Reported measurements

By experiment, one obtains for LuBiPt (F-43m, Z = 4, single crystal, X-ray diffraction) a cell volume V of 284.6 Å³.
Measurements on Te3As2 (C2/m, Z = 4, diffraction) yield a cell volume V of 569.4 Å³.
By experiment, one obtains for MnSe2 (Pa-3, 12 atoms per cell, diffraction) a cell volume V of 264.2 Å³.
Measurements on Li3PS4 (Pmn21, 16 atoms per cell, 298 K, time-of-flight neutron powder diffraction) yield a cell volume V of 312.3 Å³.
By experiment, one obtains for TiO2 (rutile, P42/mnm, 6 atoms per cell) a cell volume V of 62.14 Å³.
Measurements on V3Si (beta-tungsten type, Pm-3n, 8 atoms per cell, single crystal, cubic phase, low temperature above 21 K transformation, x-ray diffraction) yield a cell volume V of 105 Å³.
Measurements on La7Ni3 (P63mc, 20 atoms per cell, polycrystal, 295 K, powder X-ray diffraction) yield a cell volume V of 576.3 Å³.
Measurements on TaTl3S4 (I-43m, Z = 2, diffraction) yield a cell volume V of 451.2 Å³.
By experiment, one obtains for Bi2Te3 (rhombohedral layered, R-3m, hexagonal axes, Z = 3, single crystal, hexagonal setting, X-ray diffraction) a cell volume V of 508.5 Å³.
By experiment, one obtains for K3TcC4N4O2 (P-1, Z = 1, 90 K, diffraction) a cell volume V of 265 Å³.
By experiment, one obtains for Zr (P63/mmc, 2 atoms per cell, diffraction) a cell volume V of 46.56 Å³.
Measurements on MnSi (B20 (FeSi type), P213, Z = 4) yield a cell volume V of 94.07 Å³.